DFT results

## tetragonal vanadium diantimonide (VSb2) (space group I4/mcm, No. 140), ε_biax = -1% in the (110) plane
LDA results
cell volume per atom: 19 A^3/atom
lab value: unstrained VSb2 (I4/mcm): volume = 20.18 Å³/atom (293 K, diffraction)

## TiNb2 (space group Cmmm)
PET-OMat-S (machine-learned potential) results
formation enthalpy: 0.0 eV/atom

## monoclinic SrCoF5 (space group C2/c, No. 15), (100)-oriented surface, terminated by F over F and SrCoF, from the bulk band edges
r2SCAN+U results
surface electron affinity χ: 6.3 eV

## P-6m2 NbN(10-10) on P-3m1 Ba5Nb4O15(0001)
r2SCAN+rVV10 results
remark: this method failed a lab check: work of separation
work of separation: 0.452 J/m^2

## orthorhombic Sr2GeSi (space group Amm2, No. 38)
r²SCAN results
first-neighbor distance r(Ge–Si): 2.56 Å
first-neighbor distance r(Sr–Ge): 3.27 Å
first-neighbor distance r(Sr–Si): 3.27 Å

## Ti3C2 (space group P-3m1)
TM results
formation enthalpy: -0.8 eV/atom

## Si0.21875Ge0.78125/Si0.34375Ge0.65625 on Ge(001)
HSE06 + spin-orbit coupling results
electron barrier from Si0.21875Ge0.78125 into Si0.34375Ge0.65625: -0.142 eV
hole barrier from Si0.21875Ge0.78125 into Si0.34375Ge0.65625: 0.067 eV
calculated E_g(Si0.21875Ge0.78125): 0.813 eV
calculated E_g(Si0.34375Ge0.65625): 0.737 eV

## tetragonal CaLa2Te4 (space group I-42d, No. 122)
r2SCAN+rVV10 results
shear elastic modulus: 26.1 GPa
Young's modulus: 66.4 GPa
lateral contraction ratio ν: 0.27
volumetric mass density: 6.13 g/cm^3
bulk modulus B: 48.5 GPa
universal anisotropy: 0.35

## Nb2Rh2InSb (space group I-42d)
HSE06 + spin-orbit coupling results
S_undoped(600 K): -64 uV/K
S_undoped(900 K): -23 uV/K

## orthorhombic CdSn3O4 (space group Amm2, No. 38)
HSE06+D3(BJ) results
cell volume per atom: 16 A^3/atom

## tetragonal Tl2MnCl5Br (space group I4mm, No. 107)
HSE results
formation enthalpy: -1.0 eV/atom

## Hf2InC MAX phase (space group P63/mmc)
revPBE results
formation enthalpy: -0.7 eV/atom

## rhombohedral Ti3N (space group R-3c, No. 167), (11-26)-oriented surface
r²SCAN results
E_surf: 2.4 J/m^2

## orthorhombic Sr2CaSn5 (space group Cmcm, No. 63)
r²SCAN results
mean Sr Bader volume: 20.9 Å³
mean Ca Bader volume: 16.2 Å³
mean Sn Bader volume: 37.2 Å³

## triclinic K3SbO (space group P1, No. 1)
DD-RSH-CAM with spin-orbit coupling results
calculated smallest vertical gap relative to the band gap E_g, both from DD-RSH-CAM: 0.13 eV

## In(101)/ZrO2-terminated cubic perovskite-type BaZrO3(001)
r2SCAN+rVV10 results
separation between the metal and substrate slabs: 2.68 Å